DFT results

## Ta3NaO8 in Ibam, #72
r2SCAN results
max. polar LO freq.: 862 cm-1

## Nd2O2S(01-11)/Si(100) interface
r2SCAN+rVV10 results
shortest film–substrate distance: 1.71 Å
interface dipole (ID): -2.06 eV

## Ga3Al2PAs4 in R3m, -2.4% uniaxial strain along [11-20], other dimensions held
HSE06 results
remark: without LO-TO splitting
highest phonon wavenumber at q = 0 (without LO–TO splitting): 398 cm-1

## Mg2TaN3 in P21/c
DD-r2SCANH with spin-orbit coupling results
offset of the lowest direct gap above the band gap computed with DD-r²SCANH: 0.00 eV

## M-Ta3LiO8, Ta on the Li site
r2SCAN with HSE06 band edges results
remark: further charges may be stable
ZPL for capture of a valence-band hole (initial charge state +3): 4.10 eV
structural relaxation energy after a defect of charge +3 captures a hole: 0.67 eV
avg. phonon energy (h⁺ capture at q = +3): 85 meV
lower-bound Huang-Rhys factor for capture of a hole by the defect with charge +3: 7.9
classical energy barrier for hole capture by multiphonon emission at charge +3: 4.39 eV
emission peak energy for radiative hole capture in charge state +3: 3.43 eV

## CsCl-type CdLa in Pm-3m, #221
BEEF-vdW results
mean atomic volume: 31.2 Å3/atom
experimental value: volume 29.89 Å³/atom (diffraction)

## ZnYCsSe3 in Cmcm, #63
r2SCAN and r2SCAN+rVV10 results
static dielectric constant κ: 10.2

## Ti3Ge2 in P4/mbm, #127
r2SCAN results
ρλ product along the least favorable axis: 25.4 ×10⁻¹⁶ Ω m²

## LiSi2N3 in Cmc21, Pr on Li's site
HSE06 results
remark: further charges may be stable; 4f levels left out
ε(1+/2+) − E_v: 3.75 eV
E_c − ε(1+/2+): 2.76 eV
ε(0/1+) − E_v: 4.57 eV
E_c − ε(0/1+): 1.94 eV
ε(2-/0) − E_v: 5.34 eV
E_c − ε(2-/0): 1.17 eV

## HfN(100)/HfC(100) interface
r2SCAN+rVV10 results
work per unit area to separate the interface into two free surfaces: 4.56 J/m2
shortest film–substrate distance: 2.22 Å
junction contact potential: -1.90 eV

## P63/mmc Zn(0001) on Fd-3m Bi2Ir2O7(111)
r2SCAN+rVV10 results
work per unit area to separate the interface into two free surfaces: 1.71 J/m2
shortest film–substrate distance: 2.01 Å
junction contact potential: 0.576 eV

## Lu2O4 in C2/m, #12, Lu vacancy
r2SCAN with HSE06 band edges results
remark: further charges may be stable
ZPL (e⁻ capture at q = -2): 3.58 eV
relaxation energy E_rel (electron capture, initial charge -2): 1.16 eV
mean phonon energy E_ph for capture of an electron by the -2 charge state: 90 meV
classical CC-diagram barrier to nonradiative electron trapping by a defect of charge -2: 1.27 eV
photoluminescence peak energy for radiative recombination of a conduction-band electron with the defect in charge state -2: 2.43 eV
emission bandwidth at 300 K for electron capture by a center of charge -2: 0.78 eV

## SnTiCo2 in P6_3/mmc, #194
r2SCAN + spin-orbit coupling results
μ₀M_spin: 0.40 T
experimental value: SnTiCo2 (Fm-3m): saturation moment per atom 0.49 μB

## normal spinel Mg2SnO4 in Fd-3m, at 600 K
r2SCAN results
cubic anharmonic force as a percentage of the harmonic force at classical thermal displacements: 24
percent 4-phonon contribution to τ⁻¹ of heat-carrying phonons: 7
coherence contribution to lattice thermal conductivity in percent: 9

## (311) C15 Rh2Lu surface in Fd-3m, #227, Rh-terminated, with Lu beneath and, on the other side, Lu-terminated, with 3 Rh beneath
r2SCAN results
average surface formation energy: 2.01 J/m2
average isotropic surface stress (positive = tensile): 2.4 N/m

## LaIr4Se8 in R-3m
r2SCAN results
real dielectric function ε_1(633 nm): 15
optical dielectric constant (imaginary part, 633 nm): 7.2